First-principles data

| formula | space group | system | theory | remark | result | experimental value |
|---|---|---|---|---|---|---|
| hexagonal Ru$_3$LaSi$_2$ | P6/mmm, No. 191 | - | r2SCAN | - | theoretical density 8.27 g cm⁻³; energy relative to competing phases 96 meV atom⁻¹; electronic density of states at the Fermi level N(E$_F$) 0.26 per eV per atom | - |
| double perovskite RuCrSr$_2$O$_6$ | Fm$\bar{3}$m, No. 225 | - | r²SCAN+U | - | maximum atomic magnetic moment μ$_{max}$ 2.24 μ_B; net magnetization 0.00 T; energetic preference for ferromagnetism over the lowest-lying alternative ordering -281 meV per magnetic atom | - |
| In4Ga2Se5S | - | sheet | PBE | doubtful | ionization potential (IP) 5.98 eV | - |
| hexagonal Sn$_2$Rh$_3$Ge | P$\bar{6}$2m, No. 189 | - | r2SCAN | - | E$_f$ -0.45 eV per atom | - |
| NaZn4P3 | R-3m | - | r²SCAN, harmonic | - | lowest optical phonon frequency ω$_{opt}$(Γ) in r2SCAN (< 0 if imaginary) 47 1/cm; maximum Γ-point phonon frequency ω$_{max}$ (r²SCAN, no non-analytic term correction) 333 1/cm; r2SCAN minimum phonon frequency ω$_{min}$ over cell-doubling modes (< 0 if imaginary) -19 1/cm; frequency of the leading phonon instability in r²SCAN (negative, 0 if no mode is unstable) -19 1/cm; r²SCAN maximum phonon frequency ω$_{max}$ 363 1/cm | - |
| 2H-TaS$_2$ | P6$_3$/mmc, No. 194 | two-dimensional structure, 1 layer | LDA | - | cleavage energy E$_{cl}$ 0.28 J/m^2 | - |
| TaGaAl2 | I4/mmm | - | r2SCAN | - | r2SCAN square-wire resistivity ρ (w = 8 nm, T = 300 K) 82.6 uOhm cm | - |
| orthorhombic RuCeC$_2$ | Cmcm, No. 63 | - | PBEsol, Reuss's bound at 300 K | - | bulk modulus in the Reuss approximation at room temperature calculated with the PBEsol functional 174 GPa | - |
| RbLi3S2 | C2/m | gap: G0W0 | the Bethe-Salpeter equation (on r²SCAN's bands) | - | ΔE$_{ST}$ 134.3 meV | - |
| PbO | P213 | - | a learned potential, on a structure that the potential relaxed and DFT didn't | - | equilibrium volume V$_0$ from ML force field relaxation only (no DFT relaxation) 18.63 Å^3/atom; MLIP formation energy (MLIP-relaxed structure, no DFT relaxation) -1.091 eV per atom; MLP-predicted formation energy with respect to competing phases for a structure relaxed by the MLP only, without DFT 40 meV atom⁻¹ | PbO (P4/nmm): volume = 19.65 Å³/atom (30 K, diffraction); PbO (phase not stated): formation enthalpy = -217.32 kJ/mol (298.15 K) |
| rhombohedral Ni$_3$CrTiSi | R3m, No. 160 | - | r2SCAN | - | mean atomic volume 12.1 Å^3/atom | - |
| trigonal Ga$_6$MgCaB$_2$ | P3m1, No. 156 | - | r2SCAN | - | theoretical density 5.03 g cm⁻³; energy relative to competing phases 293 meV atom⁻¹; atomisation energy per atom 3.33 eV per atom; electronic density of states at the Fermi level N(E$_F$) 0.30 per eV per atom | - |